We ran r2SCAN+rVV10 on InCd2AgS4 (space group No. 121) and found that its equilibrium volume at 300 K is 24.75 A^3/atom, its density at 300 K is 4.83 g cm⁻³, its static bulk modulus B0 is 63 GPa, its bulk modulus at 0 K is 62 GPa, its bulk modulus at 300 K is 62 GPa and its heat capacity Cp at 300 K is 184.8 J/(mol K). As measured, BaO (Fm-3m) has a density of 6.02 g/cm³ (halite type), a bulk modulus of 75.4 GPa (rock salt, 298 K, adiabatic, Hill average of single-crystal constants, ultrasonic pulse) and a heat capacity of 47.78 J/(mol K). When rock-salt BaO (space group Fm-3m) is calculated with DFT-r2SCAN, the equilibrium volume at 300 K is 21.62 A^3/atom, the density at 300 K is 5.89 g cm⁻³, the static bulk modulus B0 is 76 GPa, the bulk modulus at 0 K is 74 GPa, the bulk modulus at 300 K is 72 GPa and the heat capacity Cp at 300 K is 48.2 J/(mol K). When BeZn3Te4 (space group No. 215) is calculated with r2SCAN+rVV10, the equilibrium volume at 300 K is 26.88 A^3/atom, the density at 300 K is 5.53 g cm⁻³, the static bulk modulus B0 is 54 GPa, the bulk modulus at 0 K is 54 GPa, the bulk modulus at 300 K is 53 GPa and the heat capacity Cp at 300 K is 188.0 J/(mol K). Experimentally, BiSrO3 (P21/c) has a volume of 15.38 Å³/atom (diffraction). When perovskite BiSrO3 is calculated with DFT-r2SCAN, the equilibrium volume at 300 K is 15.68 A^3/atom, the density at 300 K is 7.30 g cm⁻³, the static bulk modulus B0 is 121 GPa, the bulk modulus at 0 K is 118 GPa, the bulk modulus at 300 K is 116 GPa and the heat capacity Cp at 300 K is 110.5 J/(mol K).